Calculated properties

| crystal | space group | case | functional | result | lab value |
|---|---|---|---|---|---|
| cubic boron monophosphide | - | at a pressure of 20 GPa | GGA-PBEsol | lattice parameter along the a axis 4.375 angstrom; D_calc 3.314 g/cc; mean distance to the closest neighbouring atom 1.895 angstrom; min. B–1NN distance 1.895 angstrom; maximum first-shell B–neighbour separation r_max 1.895 angstrom; volume change -9.372 % | BP (F-43m) at ambient pressure: a = 4.538 Å; BP (sphalerite, F-43m) at ambient pressure: density = 2.9 g/cm³ (low-temperature form) |
| NaSn2Br5 | C2/c, No. 15 | - | DD-r²SCANH with spin-orbit coupling | bandgap difference (lowest direct − fundamental, DD-r2SCANH) 0.09 eV | - |
| TlTiS2 | P-3m1, No. 164 | - | r²SCAN | D_calc 6.18 g/cc; decomposition energy (negative if stable) 0 meV atom⁻¹; cohesive energy (E_coh) 4.38 eV/atom; electronic DOS g(EF) 0.55 per eV per atom | - |
| ZrCuSi | P4/nmm, No. 129 | - | r²SCAN | net spin moment 0.00 Bohr magnetons per atom | - |
| β-YPS | - | - | r²SCAN | net spin moment 0.00 Bohr magnetons per atom | - |
| KNb2Se4 | Pnnm, No. 58 | - | r²SCAN+rVV10 | D_calc 5.07 g/cc; cohesive energy (E_coh) 4.79 eV/atom; electronic DOS g(EF) 0.50 per eV per atom | - |
| Th2OsTe | R-3m, No. 166 | - | GGA-PBE | net spin moment 0.00 Bohr magnetons per atom | - |
| K2BaBiH | P4/mmm | - | r²SCAN | net spin moment 0.00 Bohr magnetons per atom | - |
| Na2Te | Fm-3m | at 2 GPa | GGA-PBE | V/N 30.0 Å3/atom | Na2Te (Fm-3m) at ambient pressure: volume = 32.60 Å³/atom (diffraction) |
| TaWMo4 | Cmme, No. 67 | (2,2) superlattice | GGA-PBEsol | N(E) within ~0.4 eV of EF 0.546 states/eV per atom | - |
| Ta2NiBe3 | P63/mmc, No. 194 | - | r²SCAN | net spin moment 0.26 Bohr magnetons per atom | - |
| face-centered cubic palladium | - | - | PET-OMAD-S (machine-learned potential) | isotropic shear modulus μ (Hill approximation) 32.33 GPa; modulus of elasticity (Hill average) 92.17 GPa; elastic constant C11 219.8 GPa; elastic constant C12 198.9 GPa; elastic constant C44 65.59 GPa; Poisson's ratio νH in the Hill approximation 0.425 | shear modulus = 48 GPa (polycrystal, 298 K), Young's modulus = 117 GPa (cold worked), C11 = 227 GPa (fcc, 300 K), C12 = 176 GPa (cubic, single crystal, 298 K, adiabatic), C44 = 71.2 GPa (fcc, 0 K), Poisson's ratio = 0.39 (fcc, 298 K, annealed) |